First-principles data

Compound & Space group & Case & Theory & Remark & Result & experiment \\
\hline
Sr$_{2}$Bi$_{2}$O$_{5}$ & P2$_{1}$/m, No. 11 & O-site vacancy, site 4f at 0.17 0.51 0.41, in the growth that favours it most & r2SCAN with HSE06 band edges & further charges may be stable & ΔE$_{f}$(q = +2) with the Fermi energy at the VBM -2.18 eV; ΔE$_{f}$(q = +1) with the Fermi energy at the VBM -0.69 eV; ΔE$_{f}$(q = 0) with the Fermi energy at the VBM 1.20 eV & - \\
LaInGeS$_{4}$ & P2$_{1}$, No. 4 & H interstitial, in the growth that favours it most & r2SCAN+rVV10 with HSE06 band edges & - & formation energy (E$_{F}$ = E$_{g}$/2) 1.38 eV & - \\
In2GaTe3 & C2/m & - & HSE06 & - & enthalpy of formation -0.44 eV/atom & - \\
In$_{6}$AlAs$_{2}$Sb$_{5}$ & Cm, No. 8 & neutral In-site vacancy (site 5 of 6), 42-atom cell, from the pure elements & HSE06 & doubtful: it includes the strain energy of another functional's geometry & formation enthalpy 3.25 eV & - \\
Sc$_{3}$Mg$_{3}$PtSi$_{2}$ & P$\bar{6}$2m, No. 189 & - & r²SCAN & - & Sc 3d PDOS per atom integrated over occupied states 1.9; occupied Sc 3d band center relative to the Fermi level -1.82 eV; Pt 5d PDOS per atom integrated over occupied states 9.3; occupied Pt 5d band center relative to the Fermi level -3.55 eV; Si 3p PDOS per atom integrated over occupied states 3.8; occupied Si 3p band center relative to the Fermi level -2.44 eV & - \\
Sr$_{2}$SnWO$_{6}$ & Cmc2$_{1}$, No. 36 & - & r²SCAN & - & net magnetization 0.00 Bohr magnetons per atom & - \\
CrMo$_{7}$Te$_{16}$ & P$\bar{6}$m2, No. 187 & - & r2SCAN+rVV10 & - & rigidity modulus 27 GPa; Young's modulus E 66 GPa & - \\
Li2Au & Pnma & - & r²SCAN & - & orbital-resolved DOS at E$_{F}$ for Au 5d (eV⁻¹ per Au atom) 0.043 & - \\
BaNi$_{2}$S$_{4}$ & P2$_{1}$/m, No. 11 & - & r²SCAN & - & average volume per atom 20.4 Å3/atom & - \\
orthorhombic LaScO$_{3}$ & - & - & r²SCAN & - & calculated E$_{g}$ 4.50 eV & band gap = 6.0 eV (onset of optical conductivity) \\
Hg$_{3}$BeTe$_{4}$ & I$\bar{4}$2m, No. 121 & - & r²SCAN & - & net magnetization 0.00 Bohr magnetons per atom & - \\
MgBe2S3 & Cc & S vacancy, site 4a at 0.36 0.23 0.63 & r2SCAN with HSE06 band edges & further charges may be stable & number of unpaired electrons (q = +2) 0.00; number of unpaired electrons (q = +1) 1; number of unpaired electrons (q = 0) 0.00 & - \\
La6C2InSb & Fm-3m & - & mBEEF & - & mean density of states in a window of roughly ±0.2 eV centred on E$_{F}$ 0.471 states/eV per atom & - \\
Mg$_{5}$FeO$_{6}$ & C2/m, No. 12 & - & r2SCAN+U & - & net magnetization 0.00 Bohr magnetons per atom & - \\
Ag4Mg2F9 & C2/c & - & r²SCAN & - & average Bader volume per Ag atom 18.2 Å³; average Bader volume per Mg atom 4.6 Å³; average Bader volume per F atom 14.1 Å³ & - \\
Ag4Br3F2 & C2/c & - & r²SCAN & - & minimum Ag–F interatomic distance 2.21 angstrom; minimum Ag–Br interatomic distance 2.63 angstrom & - \\